Simulation summary

crystal  symmetry  theory  pressure coefficient of the highest zone-center phonon frequency [cm⁻¹ per GPa]  mode Grüneisen parameter γi for the highest zone-centre optical mode  Raman pressure coefficient ∂ω/∂p (highest-frequency Raman line) [cm⁻¹ per GPa]  smallest zone-centre mode Grüneisen parameter γi (ω > 50 cm⁻¹)  bulk modulus under hydrostatic pressure [GPa]  maximum zone-center phonon frequency without the nonanalytic correction [cm^-1]  experimental value
barium zinc niobium oxide  P-3m1  r2SCAN meta-GGA  6.32  1.19  5.61  0.42  148  785  highest zone-centre phonon 783.7 cm⁻¹ (powder, 295 K, Raman)